First-principles data

wurtzite InSb (P63mc), started as Cmc21
functional: PBE
calculated energy gap: 0.00 eV
experiment: InSb (F-43m): band gap 0.16 eV